Computed values

formula, symmetry, case, theory, calculated band gap [eV], observed
Ba2CaF12Ni3, "R-3m, rhombohedral", -, hybrid DFT (HSE06), 6.21, -
BaSrSn, Pnma, -, hybrid DFT (HSE06), 0.34, -
Ca2Cl8MgSn, "P2/m, monoclinic", -, hybrid DFT (HSE06), 4.08, -
As2Te3W, "P-3m1, trigonal", -, r²SCAN+rVV10, 0.00, -
Sc6SiP2Te3, C2/m, -, DFT (r2SCAN), 0.00, -
CuGeU, "P-6m2, hexagonal", -, DFT (r2SCAN), 0.00, -
CuGaIrPd, "F-43m, cubic", -, hybrid DFT (HSE06), 0.00, -
beta-mercury(II) sulfide, "F-43m, cubic", -, hybrid DFT (HSE06), 0.22, "HgS (F-43m): optical gap = 0.54 eV (film, absorption edge from transmission and reflection)"
IrRh3Zn2, "P4/mmm, tetragonal", -, hybrid DFT (HSE06), 0.00, -
AlCdPTe, "R3m, rhombohedral", -, hybrid DFT (HSE06), 1.07, -
Al5Fe2Rh3, "P4/mmm, tetragonal", -, DFT (r2SCAN), 0.00, -
In5AlN3P3, P3m1, -, DFT (r2SCAN), 0.00, -
CrF5Sn, "Immm, orthorhombic", -, hybrid DFT (HSE06), 3.76, -
InO4W, "P-3m1, trigonal", "(10-10) biaxial strain, ε∥ = -3%, ε⊥ = 0", r²SCANh, 4.56, -
C24H35I2NO5, P1, -, hybrid DFT (HSE06), 4.44, -
NaAlSiTeSe2S, P1, -, hybrid DFT (HSE06), 2.83, -